DFT results

With r2SCAN meta-GGA, we obtain for BaPtCuAl (R3m, #160) an ωp of 4.92 eV, a Fermi velocity vF (rms) of 6.03 ×10⁵ m/s, a ρ·λ of 14.0 ×10⁻¹⁶ Ω m², a lowest plasma frequency ωp of 2.52 eV, a Drude plasma energy (maximum over directions) of 5.76 eV and a resistivity scaling figure of merit ρλ for the best axis of 10.9 ×10⁻¹⁶ Ω m².
Calculations on 2H-WS2 (P63/mmc) (+6.75% shear strain between [0001] and [1-100]) with GFN1-xTB (tight binding) (remark: doubtful: it relaxed to a cell whose proportions differ from the given one's by over 8%) yield a softest optical mode frequency at q = 0 (negative if unstable) of 16.58 cm^-1.
Experimentally, KCu3S2 (C2/m) has a band gap of 1.46 eV (powder, UV-vis absorption). With DFT (PBE), we obtain for KCu₃S₂ (C2/m, #12) a calculated Eg of 0.43 eV.
With r²SCAN+U, we obtain for Rb2MnO3 (Cmcm) (at 300 K) a lattice thermal conductivity of 2.1 W/m·K, a κL (isotopically pure) of 2.1 W/m·K, a lattice thermal conductivity at a crystallite size of 100 nm of 1.9 W/m·K, a lattice thermal diffusivity of 1.0 mm²/s, a CV of 2.06 MJ/(m³ K) and a heat-capacity-weighted anharmonic linewidth (% of frequency) of 4.7.
With r2SCAN meta-GGA, we obtain for TaMo₆ (R-3, #148) a formation enthalpy of -0.06 eV per atom.
With r2SCAN meta-GGA, we obtain for Fe2CuGe (P4/mmm) (remark: the magnetic order is undecided) a max. atomic moment of 2.84 Bohr magnetons, a μ_0M_s of 0.00 T, a magnitude of the spin polarization at the Fermi level of 0.00 % and an energy gain of the FM state over the most stable alternative spin configuration of -3 meV per magnetic atom.
With r²SCAN+rVV10, we obtain for Rb₂MgTiS₄ (I-4, #82) an energy separation between the two highest valence bands of 0.00 eV.
As measured, CoGe2 (face-centered orthorhombic) has a density of 7.5 g/cm³. Calculations on cobalt digermanide (Fm-3m, #225) with r2SCAN meta-GGA yield a shear modulus G of 41.0 GPa, a tensile modulus of 112 GPa, a transverse contraction ratio of 0.37, a crystal density of 7.72 g cm⁻³, a bulk modulus B of 140 GPa and a universal elastic anisotropy (AU) of 0.02.